Calculated properties

DFT (PBEsol) run on monoclinic copper germanium sulfide (space group Cc, No. 9) finished: calculated electronic band gap = 0.2 eV [measured: band gap 1.59 eV (exciton photoluminescence)]